DFT results

compound; space group; system; functional; remark; average volume per atom [Å3/atom]; expt.
FeCuGa2; P4/mmm, no. 123; -2.4% uniaxial strain parallel to [001]; DFT (PBEsol); -; 12; -
Nb3MoAl2C2; P3m1; -; DFT (PBEsol); -; 14; -
AuSbS3; P31m, no. 157; -; r2SCAN+rVV10; -; 25; -
Al2TaC2; C2/m, no. 12; C2/m-ordered; DFT (PBEsol); -; 12; -
Cr2Mn3Al; P4/mmm, no. 123; -; DFT (r2SCAN); -; 11; -
Sc6PS2; C2/m, no. 12; -; DFT (r2SCAN); -; 21; -
C8H16BrCoN4O5; P2_1/m, no. 11; -; r2SCAN+rVV10; -; 10; -
W2RuIr; C2/m; -; DFT (PBEsol); -; 15; -
Ba4Nb2WO12; R3m, no. 160; -; DFT (r2SCAN); -; 14; -
Ba6SiGeO2; I-42m, no. 121; +1.5% uniaxial strain parallel to [110]; PET-OMat-S (machine-learned potential); -; 32; -
Hf2CuAg3; P4mm, no. 99; -; DFT (r2SCAN); -; 18; -
LaPtGaN; P4/nmm, no. 129; -1.2% uniaxial strain parallel to [100]; PET-OMat-S (machine-learned potential); -; 18; -
AlBAs2; P-4m2; -; PET-OMat-S (machine-learned potential); -; 18; -
Cs3SrSiS4Br; P2_1/c, no. 14; -; DFT (r2SCAN); -; 34; -
ZnTiSb(PO4)3; R3c, no. 161; -; DFT (r2SCAN); -; 12; -
Hf2Ta2C3N; Pmmm; -; PET-OMat-S (machine-learned potential); -; 12; -
Ti3Ru2Ga3; P-62m; -; DFT (r2SCAN); -; 16; -
BaWN3; P1; -; DFT (r2SCAN); -; 17; -
VHg2; I4/mmm, no. 139; -; hybrid DFT (HSE06); doubtful: the cell isn't fully relaxed; 20; -
orthorhombic chromium monoboride; -; -; rev-vdW-DF2; -; 8; volume = 8.50 Å³/atom (diffraction)
InGa3Te2S2; Pm, no. 6; -; PET-OMAD-S+D3(BJ) (machine-learned potential); -; 25; -
Hg2NbVO6; P1; -; optB88-vdW; -; 15; -
NbAg2; P6/mmm, no. 191; -; optPBE-vdW; -; 18; -
Sc2S; P-3m1, no. 164; +2.4% uniaxial strain parallel to [1-100]; hybrid DFT (HSE06); -; 21; -
Tl2SrTa2O7; C2/m, no. 12; -; r2SCAN+rVV10; -; 15; -
Cs4MgAsP; R3m, no. 160; -; WC; -; 44; -
Sr3InO; Pm-3m, no. 221; (001) biaxial strain, ε = +2%; AM05; -; 28; -
Ga2GeTe; I-42d, no. 122; -; DFT (LDA); -; 26; -
wurtzite ZnS; P63mc; -3% uniaxial strain along [1-100]; Stillinger-Weber (force field); -; 20; unstrained ZnS (P63mc): volume = 19.81 Å³/atom (diffraction)
Cd3Zn3S4Se2; C2/m, no. 12; -; PBEsol+D3; -; 18; -
Sr2Pt4AgGe3; P-4m2, no. 115; -; DFT (r2SCAN); -; 20; -
YSc2InN4; Cmmm, no. 65; -; WC; -; 12; -